HfZr$_{3}$Nb (space group P-1) | DFT (r2SCAN) | formation enthalpy: 0.08 eV per atom
Nb$_{4}$VIr$_{5}$ (space group P4/mmm) | DFT (r2SCAN) | formation enthalpy: -0.59 eV per atom
CdSn2O5 (space group Cmcm) | hybrid DFT (HSE06) | formation enthalpy: -1.47 eV per atom
Sc2NiRuGa2 (space group Pmma), 2 + 2 superlattice | DFT (PBEsol) | formation enthalpy: -0.61 eV per atom
K$_{2}$Ni$_{2}$HfSe$_{4}$ (space group P-1) | DFT (r2SCAN) | formation enthalpy: -1.09 eV per atom
molybdenum pentafluoride (MoF$_{5}$) (space group C2/m) | MS2 | formation enthalpy: -2.43 eV per atom; vs experimental value: formation enthalpy -1387 kJ/mol (alkaline hydrolysis calorimetry)
Fr6H5Br (space group C2/m) | r2SCAN+rVV10 | formation enthalpy: -0.49 eV per atom
BaMg$_{2}$Ga$_{2}$N$_{4}$ (space group P4/m) | DFT (r2SCAN) | formation enthalpy: -0.80 eV per atom
FeTaTe$_{2}$ (space group Cm) | r2SCAN+rVV10 | formation enthalpy: -0.22 eV per atom
YAlSe$_{3}$ (space group Cmc2$_{1}$) | r2SCAN+rVV10 | formation enthalpy: -1.57 eV per atom
YbNi$_{3}$ (space group R-3m) | DFT (r2SCAN) | formation enthalpy: -0.28 eV per atom; vs experimental value: formation enthalpy -104 kJ/mol
sanmartinite (zinc tungstate) | PBE+D3 | formation enthalpy: -1.94 eV per atom; vs experimental value: formation enthalpy -1231 kJ/mol (298 K, Kubaschewski's thermochemical tables)
Sn2Cd3S3Se2 (space group Imm2) | MACE-MPA-0 (machine-learned potential) | formation enthalpy: -0.44 eV per atom
W$_{2}$RhAl$_{3}$ (space group R-3m) | OFR2 (remark: doubtful: it includes the strain energy of another functional's geometry) | formation enthalpy: -0.33 eV per atom
Fr$_{4}$ZnP$_{2}$ (space group R-3m) | DFT (PBEsol) | formation enthalpy: -0.31 eV per atom
IrSb$_{3}$Se$_{3}$S$_{5}$ (space group Cm) | DFT (LDA) (remark: doubtful: it includes the strain energy of another functional's geometry) | formation enthalpy: -0.35 eV per atom
Mn$_{3}$S$_{4}$ (space group P-1) | DFT (r2SCAN) | formation enthalpy: -0.90 eV per atom
CaPb$_{2}$As$_{2}$ (space group R-3m) | r2SCAN+rVV10 | formation enthalpy: -0.65 eV per atom
Ru3Rh5 (space group Pmm2) | DFT (r2SCAN) | formation enthalpy: 0.01 eV per atom
Ba$_{2}$ZrMoO$_{6}$ (space group I4/mmm) | r2SCAN+U | formation enthalpy: -3.16 eV per atom
Sc$_{3}$GaO (space group Pm-3m) | r2SCAN+rVV10 | formation enthalpy: -1.68 eV per atom
K$_{2}$TbErSe$_{4}$ (space group P2/m) | r2SCAN+rVV10 | formation enthalpy: -2.06 eV per atom
CdBiO$_{2}$I (space group I4mm) | AM05 | formation enthalpy: -0.97 eV per atom
B33 HfNi, ISPIN = 1 | DFT (r2SCAN) | formation enthalpy: -0.50 eV per atom; vs experimental value: HfNi (Cmcm): formation enthalpy -96.7 kJ/mol (by direct synthesis calorimetry)